compound  space group  case  theory  remark  result  experiment
Ir  R-3m, no. 166  -  r²SCAN  -  volume 15 Å³/atom  Ir (Fm-3m): volume = 14.15 Å³/atom (diffraction)
amorphous 57Ta2O5-43Al2O3 (mol%)  -  -  r²SCAN+rVV10  a learned potential made the glass  mean Born charge (Al) 3.18 e; mean Born charge (O) -2.19 e; mean Born charge (Ta) 5.55 e  -
AlVO4  P-1, no. 2  (001) surface, terminated by 3 O, with Al beneath, from the bulk band edges  r²SCAN  -  surface electron affinity 4.6 eV  -
Mg2Cr3GaS8  R-3m, no. 166  neutral chromium-on-magnesium antisite, 28-atom cell, from the pure elements  r²SCAN+rVV10  not the ground state; doubtful: it includes the strain energy of another functional's geometry  defect formation energy 2.0 eV  -
NiSi(111) (Pnma) on top of Al2Ge2O7(100) (C2/c)  -  -  r²SCAN+rVV10  this method failed a lab check: work of separation  work of separation 1.35 J/m²  -
Al7As3S6  Cmc2_1, no. 36  -  r²SCAN+rVV10  -  net moment 0.0 μB/atom  -
SnGe2S6  C2/c, no. 15  -  r²SCAN+rVV10  -  energy above hull 66 meV/atom; cohesive energy 3.71 eV/atom; density 3.46 g/cm³; formation energy with spin-orbit coupling -0.372 eV/atom  -
BiAsO3  P2_1/c, no. 14  -  r²SCAN  -  mean surface energy of the equilibrium shape 0.26 J/m²; share of the equilibrium shape on its main form of face 47 %; flatness of the equilibrium shape 1.64; elongation of the equilibrium shape 2.05; sphericity of the equilibrium shape 0.77; formation energy of a 5 nm particle -1.267 eV per atom  -